r2SCAN with spin–orbit coupling run on Cu3AsSeS3 (space group Cm), holes (remark: The undoped crystal's own electrons and holes change the coefficient by 10 μV/K or more up to 10²⁰ per cm³ at 300 K, up to 10²¹ at 600 K and up to 10²¹ at 900 K, and the second set's often at heavier doping and lower temperature too. Those values hang on the overlap, and on giving electrons and holes the same relaxation time. r2SCAN can close a real gap. HSE06 gives these bands a gap of 0.39 eV) finished: largest ratio of power factor to scattering time at 600 K with a thermopower of at least 100 μV/K in magnitude = 35 ×10¹⁰ W/(m K² s)
an estimate of Ce³⁺'s light (PBEsol ΔSCF and a learned potential's force constants, scaled to measurement) run on orthorhombic Sr2LaAlO5 (space group Ima2, no. 46), site: Sr2 finished: estimated Eem (Ce³⁺, 5d→4f) = 2.27 eV
OFR2 run on tetragonal molybdenum disilicide finished: elastic stiffness coefficient c33 = 526 GPa, elastic stiffness coefficient c44 = 206 GPa, elastic stiffness coefficient c66 = 201 GPa; vs expt.: C33 514.5 GPa, C44 207 GPa (C11b, single crystal, 0 K values), C66 193.6 GPa
r2SCAN on a learned potential's paths run on tetragonal TiAl2 (space group I41/amd, no. 141), vacancy-mediated Al self-diffusion, path: the easiest that leads in all three directions finished: migration barrier Em for 3D percolation = 1.65 eV